Crystal; Space group; System; Theory; Remark; Result; measured
Ir2CuB; Cmcm; -; DFT-r2SCAN; -; "energy above hull (E_hull) 24 meV per atom; cohesion energy 6.22 eV per atom; electronic density of states at the Fermi level N(E_F) 0.61 per eV per atom; γ_bare 5.72 mJ/(mol K²); mass density 16.13 g/cc; DFT+SOC formation energy -0.124 eV per atom"; -
Sr3CuGe2; Pnma; -; r²SCAN+rVV10, harmonic; -; "upper-to-lower edge frequency ratio of the lowest phonon band gap (r2SCAN, 1 if no gap) 1; zero-point energy E_ZP from r2SCAN phonons 20.8 meV per atom; S_vib(298 K, r2SCAN) 253.2 J/(mol K)"; -
LaAu3In; Cmcm; -; DFT-r2SCAN; -; "energy above hull (E_hull) 57 meV per atom; cohesion energy 3.97 eV per atom; electronic density of states at the Fermi level N(E_F) 0.49 per eV per atom; γ_bare 5.80 mJ/(mol K²); mass density 12.07 g/cc; DFT+SOC formation energy -0.661 eV per atom"; -
Sc2Zr3N4; P-3m1; -; DFT-r2SCAN; -; "energy above hull (E_hull) 36 meV per atom; cohesion energy 6.77 eV per atom; electronic density of states at the Fermi level N(E_F) 0.22 per eV per atom; γ_bare 4.68 mJ/(mol K²); mass density 5.89 g/cc"; -
Co2Te2BrCl; Pmm2; -; r²SCAN+rVV10; -; "energy above hull (E_hull) 154 meV per atom; cohesion energy 3.33 eV per atom; electronic density of states at the Fermi level N(E_F) 0.16 per eV per atom; γ_bare 2.22 mJ/(mol K²); mass density 6.07 g/cc; DFT+SOC formation energy -0.364 eV per atom"; -
a-Fe78P12Ta10; -; -; DFT-r2SCAN; a learned potential made the glass; "phonon contribution to the entropy at 300 K 3.58 k_B per atom; ZPE 37.5 meV per atom"; -
Y3Pd20P6; Fm-3m; -; DFT-r2SCAN; -; "energy above hull (E_hull) 0.0 meV per atom; cohesion energy 4.72 eV per atom; electronic density of states at the Fermi level N(E_F) 0.43 per eV per atom; γ_bare 29.3 mJ/(mol K²); mass density 9.47 g/cc"; -
La3PdO6; R-3; -; DFT-r2SCAN; -; "constant-volume heat capacity (Cv, 50 K) 39 J/(mol K); constant-volume heat capacity (Cv, 100 K) 102 J/(mol K); constant-volume heat capacity (Cv, 200 K) 180 J/(mol K); constant-volume heat capacity (Cv, 298 K) 212 J/(mol K); constant-volume heat capacity (Cv, 600 K) 239 J/(mol K); constant-volume heat capacity (Cv, 1000 K) 245 J/(mol K)"; -
TiS; P-6m2; -; DFT-r2SCAN; -; "constant-volume heat capacity (Cv, 50 K) 2.6 J/(mol K); constant-volume heat capacity (Cv, 100 K) 15.6 J/(mol K); constant-volume heat capacity (Cv, 200 K) 35.0 J/(mol K); constant-volume heat capacity (Cv, 298 K) 42.2 J/(mol K); constant-volume heat capacity (Cv, 600 K) 47.8 J/(mol K); constant-volume heat capacity (Cv, 1000 K) 49.2 J/(mol K)"; TiS (P63/mmc): heat capacity = 11.495 cal/(mol K) (298 K)
triple perovskite barium nickel niobate (Ba3NiNb2O9); -; -; r²SCAN+U; -; "vibrational entropy at 50 K 24 J/(mol K); vibrational entropy at 100 K 93 J/(mol K); vibrational entropy at 200 K 232 J/(mol K); vibrational entropy at 298 K 344 J/(mol K); vibrational entropy at 600 K 576 J/(mol K); vibrational entropy at 1000 K 760 J/(mol K)"; -
La3Pd5Si; Imma; -; DFT-r2SCAN; -; "energy above hull (E_hull) 0.0 meV per atom; cohesion energy 5.02 eV per atom; electronic density of states at the Fermi level N(E_F) 0.47 per eV per atom; γ_bare 10.08 mJ/(mol K²); mass density 8.56 g/cc"; -
CaIn2P2; R-3m; -; r²SCAN+rVV10; -; "vibrational entropy at 50 K 18.5 J/(mol K); vibrational entropy at 100 K 55.5 J/(mol K); vibrational entropy at 200 K 118.5 J/(mol K); vibrational entropy at 298 K 163.0 J/(mol K); vibrational entropy at 600 K 246.5 J/(mol K); vibrational entropy at 1000 K 309.5 J/(mol K)"; -
GaAlTe3; Cc; -; first-order quasi-harmonic phonons in HSE06 (with r²SCAN's k-mesh correction); -; "HSE06 bulk modulus (Reuss average) at 300 K 23.4 GPa; HSE06 direction-averaged linear CTE at 300 K 10.3 ppm/°C; thermodynamic Grüneisen parameter at 300 K calculated with the HSE06 hybrid functional 0.62; isobaric molar heat capacity at 300 K using the HSE06 hybrid functional 118.5 J/(mol K); (∂P/∂T)_V at 300 K (HSE06) 0.75 MPa/K; HSE06 equilibrium volume at 300 K with phonon contributions 32.59 Å3/atom"; -
bcc tungsten; -; -; DFT-r2SCAN; -; "dimensionless electron–phonon coupling (EPC) strength λ 0.26; T_c 0.00 K; anisotropic T_c 0.00 K; phonon-enhanced Sommerfeld coefficient 1.1 mJ/(K² mol of formula units); spin-summed Fermi-level DOS 0.37 per eV per atom; free-carrier plasma frequency 7.5 eV"; electron–phonon coupling constant = 0.26 (femtosecond pump-probe reflectivity), superconducting temperature = 0.0154 K (bulk), Sommerfeld coefficient = 0.9 mJ/(mol K²) (bcc), plasma energy = 7 eV (infrared surface-wave interferometry)
TaPd; P4/mmm; -; PET-OMAD-S (machine-learned potential); -; 298.15 K entropy 74.64 J/(mol K); -
YRh2Pt3; Cmmm; -; DFT-r2SCAN; -; "energy above hull (E_hull) 75 meV per atom; cohesion energy 5.97 eV per atom; electronic density of states at the Fermi level N(E_F) 0.67 per eV per atom; γ_bare 9.42 mJ/(mol K²); mass density 13.98 g/cc; DFT+SOC formation energy -0.616 eV per atom"; -
YbZn2P2; P-3m1; -; DFT-r2SCAN; -; "constant-volume heat capacity (Cv, 50 K) 38.0 J/(mol K); constant-volume heat capacity (Cv, 100 K) 75.0 J/(mol K); constant-volume heat capacity (Cv, 200 K) 106.0 J/(mol K); constant-volume heat capacity (Cv, 298 K) 115.5 J/(mol K); constant-volume heat capacity (Cv, 600 K) 122.5 J/(mol K); constant-volume heat capacity (Cv, 1000 K) 124.0 J/(mol K)"; -
ilmenite CdTiO3; R-3; -; DFT-r2SCAN; -; "vibrational entropy at 50 K 7.0 J/(mol K); vibrational entropy at 100 K 25.5 J/(mol K); vibrational entropy at 200 K 66.5 J/(mol K); vibrational entropy at 298 K 101.5 J/(mol K); vibrational entropy at 600 K 177.0 J/(mol K); vibrational entropy at 1000 K 238.0 J/(mol K)"; standard entropy = 104.6 J/(mol K) (hexagonal, 298 K)
Zr35Ti36IrAl36; R-3m; element: Ir; r²SCAN, harmonic, at constant volume; -; harmonic heat capacity at 298 K by r2SCAN 2452 J/(mol K); -
SrCl2·6H2O; P321; -; r²SCAN+rVV10; -; "vibrational entropy at 50 K 32 J/(mol K); vibrational entropy at 100 K 103 J/(mol K); vibrational entropy at 200 K 237 J/(mol K); vibrational entropy at 298 K 346 J/(mol K); vibrational entropy at 600 K 580 J/(mol K); vibrational entropy at 1000 K 779 J/(mol K)"; standard entropy = 93.4 cal/(mol K) for SrCl2(H2O)6 (298 K)
CaRhFeAsP; C2; -; PBEsol+DMFT; -; electronic specific heat coefficient C_el/T 11.180 mJ/(mol K²); -
CuAlSnS4; Imma; -; DFT-r2SCAN; -; "constant-volume heat capacity (Cv, 50 K) 31.5 J/(mol K); constant-volume heat capacity (Cv, 100 K) 81.9 J/(mol K); constant-volume heat capacity (Cv, 200 K) 137.2 J/(mol K); constant-volume heat capacity (Cv, 298 K) 155.4 J/(mol K); constant-volume heat capacity (Cv, 600 K) 169.4 J/(mol K); constant-volume heat capacity (Cv, 1000 K) 172.9 J/(mol K)"; -
Pb2MgSe3; P-3m1; -; PET-OMAD-S (machine-learned potential); -; "softest optical mode frequency at q = 0 (negative if unstable) 41.82 cm^-1; mean coefficient of linear thermal expansion at T = 300 K 15.41 ppm/°C; linear thermal expansion coefficient perpendicular to the c axis at 300 K 58.10 ppm/°C; α_c at 300 K -69.97 ppm/°C; Grüneisen parameter at 300 K 1.504; C_p at 300 K 148.98 J/(mol K)"; -
PbZn15Ta8N24; P1; element: Pb; a learned potential, harmonic, on a structure that the potential relaxed and DFT didn't; -; "upper edge divided by lower edge of the lowest-frequency gap in the phonon spectrum computed with a machine-learning force field (1 without a gap) 1.21; vibrational zero-point energy calculated with a machine learning force field 65.9 meV per atom; vibrational entropy at 298 K from a machine-learning potential 1046 J/(mol K); lead phonon band centre from a machine-learned interatomic potential 93 cm^-1; rms displacement of Pb along one axis at 298 K from a machine-learned potential 0.092 Å"; -
CaMg2Au3; P4/mmm; -; DFT-r2SCAN; -; "energy above hull (E_hull) 23 meV per atom; cohesion energy 3.30 eV per atom; electronic density of states at the Fermi level N(E_F) 0.36 per eV per atom; γ_bare 5.10 mJ/(mol K²); mass density 9.67 g/cc; DFT+SOC formation energy -0.678 eV per atom"; -
BaMg; Pm-3m; -; DFT-r2SCAN; -; "energy above hull (E_hull) 20 meV per atom; cohesion energy 1.93 eV per atom; electronic density of states at the Fermi level N(E_F) 0.78 per eV per atom; γ_bare 3.66 mJ/(mol K²); mass density 3.19 g/cc"; -
LiSrAs; Pnma; -; DFT-r2SCAN; -; "constant-volume heat capacity (Cv, 50 K) 23.1 J/(mol K); constant-volume heat capacity (Cv, 100 K) 45.6 J/(mol K); constant-volume heat capacity (Cv, 200 K) 63.6 J/(mol K); constant-volume heat capacity (Cv, 298 K) 69.0 J/(mol K); constant-volume heat capacity (Cv, 600 K) 73.2 J/(mol K); constant-volume heat capacity (Cv, 1000 K) 74.4 J/(mol K)"; -
double perovskite Sr2DyRuO6; -; -; DFT-r2SCAN; -; "constant-volume heat capacity (Cv, 50 K) 41 J/(mol K); constant-volume heat capacity (Cv, 100 K) 100 J/(mol K); constant-volume heat capacity (Cv, 200 K) 170 J/(mol K); constant-volume heat capacity (Cv, 298 K) 203 J/(mol K); constant-volume heat capacity (Cv, 600 K) 235 J/(mol K); constant-volume heat capacity (Cv, 1000 K) 244 J/(mol K)"; -
Co2Pd2AsP; P4mm; -; DFT-r2SCAN; -; "energy above hull (E_hull) 0.0 meV per atom; cohesion energy 4.40 eV per atom; electronic density of states at the Fermi level N(E_F) 0.21 per eV per atom; γ_bare 3.00 mJ/(mol K²); mass density 9.24 g/cc"; -
corundum-type Co4Nb2O9; -; -; r²SCAN+U; -; "constant-volume heat capacity (Cv, 50 K) 39 J/(mol K); constant-volume heat capacity (Cv, 100 K) 123 J/(mol K); constant-volume heat capacity (Cv, 200 K) 237 J/(mol K); constant-volume heat capacity (Cv, 298 K) 294 J/(mol K); constant-volume heat capacity (Cv, 600 K) 350 J/(mol K); constant-volume heat capacity (Cv, 1000 K) 364 J/(mol K)"; -
BaGaPO; P3m1; -; DFT-r2SCAN; -; "constant-volume heat capacity (Cv, 50 K) 26.4 J/(mol K); constant-volume heat capacity (Cv, 100 K) 52.0 J/(mol K); constant-volume heat capacity (Cv, 200 K) 78.4 J/(mol K); constant-volume heat capacity (Cv, 298 K) 88.4 J/(mol K); constant-volume heat capacity (Cv, 600 K) 96.8 J/(mol K); constant-volume heat capacity (Cv, 1000 K) 98.8 J/(mol K)"; -
Y3Sn2; P4/mbm; -; DFT-r2SCAN; -; "energy above hull (E_hull) 79 meV per atom; cohesion energy 4.57 eV per atom; electronic density of states at the Fermi level N(E_F) 0.78 per eV per atom; γ_bare 9.25 mJ/(mol K²); mass density 5.86 g/cc; DFT+SOC formation energy -0.799 eV per atom"; -